Calculated properties

Formula, Symmetry, System, Theory, Remark, Result, experimental value
LaGe2, R-3m, -, r²SCAN, doubtful: two programs disagree under PBEsol, lattice parameter c 16.50 Å, -
tetragonal ordered Ba₂.₅Sr₀.₅LaIn₄, I4/mmm, +2% (100) biaxial strain, r²SCAN, -, lattice parameter c 33.95 Å; density 5.498 g cm⁻³; ⟨dNN⟩ 3.545 Å; minimum distance from Ba to its nearest neighbors 3.586 Å; largest Ba–ligand distance in the first coordination shell 4.430 Å; relative change in the (100) interplanar spacing -0.771 %, -
chalcopyrite zinc germanium diarsenide, -, under uniaxial strain of -2% in the [100] direction, HSE06, -, lattice parameter c 11.29 Å; density 5.285 g cm⁻³; ⟨dNN⟩ 2.443 Å; minimum distance from Zn to its nearest neighbors 2.460 Å; largest Zn–ligand distance in the first coordination shell 2.461 Å; mean lateral strain ε_lat 0.636 %, "unstrained ZnGeAs2 (I-42d): a = 5.671, c = 11.153 Å (experimental value quoted from earlier work); unstrained ZnGeAs2 (chalcopyrite, I-42d): density = 5.325 g/cm³ (298 K, X-ray)"
YPd2Ge2, I4/mmm, +0.5% uniaxial strain along [100], r²SCAN, -, lattice parameter c 10.09 Å; density 8.137 g cm⁻³; ⟨dNN⟩ 2.617 Å; minimum distance from Y to its nearest neighbors 3.242 Å; largest Y–ligand distance in the first coordination shell 3.307 Å; mean lateral strain ε_lat -0.145 %, -
Sc2AsTe, R-3m, +2% uniaxial strain along [11-20], r²SCAN, -, lattice parameter c 19.93 Å; density 5.241 g cm⁻³; ⟨dNN⟩ 2.773 Å; minimum distance from Sc to its nearest neighbors 2.702 Å; largest Sc–ligand distance in the first coordination shell 3.006 Å; mean lateral strain ε_lat -0.500 %, -
Ti2AlC MAX phase, P63/mmc, +3% biaxial strain in the (10-10) plane, r²SCAN, -, lattice parameter c 14.13 Å; density 3.845 g cm⁻³; ⟨dNN⟩ 2.313 Å; minimum distance from C to its nearest neighbors 2.095 Å; largest C–ligand distance in the first coordination shell 2.136 Å; relative change in the (101̄0) interplanar spacing -1.047 %, "unstrained Ti2AlC (211 MAX phase, P63/mmc): density = 4.1 g/cm³; unstrained Ti2AlC (P63/mmc): a = 3.062, c = 13.668 Å (X-ray diffraction refinement)"
trigonal Ga₂SSe₂, P3̄m1, -, r2SCAN+D3(BJ), doubtful, lattice parameter c 9.169 Å, -
tetragonal barium lead oxide, -, +2% (100) biaxial strain, r²SCAN, -, lattice parameter c 8.882 Å; density 8.088 g cm⁻³; ⟨dNN⟩ 2.294 Å; minimum distance from Ba to its nearest neighbors 2.796 Å; largest Ba–ligand distance in the first coordination shell 3.069 Å; relative change in the (100) interplanar spacing -1.699 %, unstrained BaPbO3 (perovskite type): density = 8.352 g/cm³ (X-ray cell volume)
rhombohedral PbPdF₆, R3̄, -, r²SCAN, -, lattice parameter c 15.17 Å; density 5.751 g cm⁻³; ⟨dNN⟩ 1.986 Å, -